Compound	Space group	System	expt.	Method	Result
Pb2MgS3	P-3m1	-	-	PET-OMAD-S (machine-learned potential)	min. optical phonon freq. at Γ (imag. as negative) 57.16 1/cm; mean linear expansion coefficient α at room temperature 21.44 ppm/°C; linear thermal expansion coefficient perpendicular to the c axis at room temperature 46.17 ppm/°C; linear expansion coefficient α_∥c at room temperature -28.02 ppm/°C; Grüneisen constant γ at room temperature 2.195; heat capacity C_p at room temperature 148.68 J/(mol K)
alpha-zirconium monosilicide (ZrSi)	-	-	-	PBEsol, quasi-harmonic to first order, at constant pressure	molar heat capacity C_p at room temperature using the PBEsol functional 44.4 J/(mol K)
CsCl-type ScPd	-	-	Sommerfeld coefficient 3.68 mJ/(mol K²) (CsCl type)	PBEsol with the coupling to phonons	electronic heat capacity coefficient γ_el 4.41 mJ/(mol K²)
As1 In2 P1	P3m1	-	-	PBEsol	entropy at 298.15 K 143.80 J/(mol K)
gallium phosphide (GaP)	-	pressure: 2 GPa	GaP (F-43m) at ambient pressure: heat capacity 44.2 J/(mol K) (300 K); GaP (zincblende, F-43m) at ambient pressure: linear thermal expansion coefficient 5.3 10⁻⁶/K (300 K), standard entropy 54.89 J/(mol K) (298 K)	PBEsol	mean linear expansion coefficient α at room temperature 4.119 ppm/°C; heat capacity C_p at room temperature 43.42 J/(mol K); entropy at 298.15 K 51.92 J/(mol K)
Bi2 Br1 Lu1 O4	P4/mmm	-	-	PBEsol	min. optical phonon freq. at Γ (imag. as negative) 58.60 1/cm; mean linear expansion coefficient α at room temperature 14.46 ppm/°C; Grüneisen constant γ at room temperature 1.383; heat capacity C_p at room temperature 174.48 J/(mol K); entropy at 298.15 K 229.60 J/(mol K)
lanthanum dysprosium oxide (LaDyO3)	P3m1	-	-	PET-OMat, quasi-harmonic to first order, at constant pressure, on a structure that the potential relaxed and DFT didn't	heat capacity at constant pressure at 300 K by a learned potential 109.0 J/(mol K)
fluorite-type LuH2	Fm-3m	-	-	PET-OMAD-S (machine-learned potential)	min. optical phonon freq. at Γ (imag. as negative) 995.5 1/cm; mean linear expansion coefficient α at room temperature -0.115 ppm/°C; Grüneisen constant γ at room temperature -0.023; heat capacity C_p at room temperature 30.72 J/(mol K); entropy at 298.15 K 40.02 J/(mol K)
rutile ZnF2	P42/mnm	-	linear thermal expansion coefficient 9.8 10⁻⁶/K, Grüneisen parameter 1.018 (rutile, 298 K), heat capacity 65.65 J/(mol K) (rutile, 298 K), standard entropy 73.68 J/(mol K) (298 K)	PBEsol	min. optical phonon freq. at Γ (imag. as negative) 56.35 1/cm; mean linear expansion coefficient α at room temperature 6.872 ppm/°C; Grüneisen constant γ at room temperature 0.735; heat capacity C_p at room temperature 65.46 J/(mol K); entropy at 298.15 K 76.53 J/(mol K)
half-Heusler ScPtSb	F-43m	-	-	PBEsol	min. optical phonon freq. at Γ (imag. as negative) 157.9 1/cm; mean linear expansion coefficient α at room temperature 8.615 ppm/°C; Grüneisen constant γ at room temperature 1.740; heat capacity C_p at room temperature 71.70 J/(mol K); entropy at 298.15 K 103.26 J/(mol K)
A15 V3Ge	Pm-3n	-	standard entropy 114.4 J/(mol K) (cubic, 298 K)	PBEsol	min. optical phonon freq. at Γ (imag. as negative) 126.3 1/cm; mean linear expansion coefficient α at room temperature 7.736 ppm/°C; Grüneisen constant γ at room temperature 1.548; heat capacity C_p at room temperature 95.92 J/(mol K); entropy at 298.15 K 109.76 J/(mol K)
Ac1 O3 Ru1	Pm-3m	double counting: following, kelvin: 600	-	PBEsol+DMFT at 600 K	minimum of the magnetic-ion character at the VBM and at the CBM (DMFT, 0 if gapless or if the gap is set by a wide band) 0.0 %; electronic heat capacity coefficient by DMFT 13.0 mJ/(mol K²)
Cu1 W1	P4/nmm	-	-	PET-OMAD-S (machine-learned potential)	min. optical phonon freq. at Γ (imag. as negative) 92.45 1/cm; mean linear expansion coefficient α at room temperature 8.514 ppm/°C; linear thermal expansion coefficient perpendicular to the c axis at room temperature 6.232 ppm/°C; linear expansion coefficient α_∥c at room temperature 13.08 ppm/°C; Grüneisen constant γ at room temperature 1.924; heat capacity C_p at room temperature 48.30 J/(mol K)
H3 Ta1 V1	P4/nmm	element: H	-	PET-OMat, harmonic, on a structure that the potential relaxed and DFT didn't	ω_upper/ω_lower of the lowest phonon gap (MLIP, 1 if none) 4.13; zero-point energy from a machine-learned potential 155.3 meV per atom; S_vib (298 K, MLIP) 69.0 J/(mol K); H-projected average phonon frequency ⟨ω⟩ (ML potential) 1275 1/cm; average spring constant of hydrogen atoms from a machine-learned force field (MLFF) 97 N/m; one-dimensional root-mean-square displacement of hydrogen at 0 K (MLIP) 0.117 Å
Sm2ZnGe2	P4/mbm	element: Zn	-	PBEsol, harmonic, at constant volume	harmonic lattice specific heat at 298 K computed with the PBEsol functional 120.5 J/(mol K)
potassium metagallate (KGaO2)	P212121	-	-	PBEsol, quasi-harmonic to first order, at constant pressure	molar heat capacity C_p at room temperature using the PBEsol functional 83.6 J/(mol K)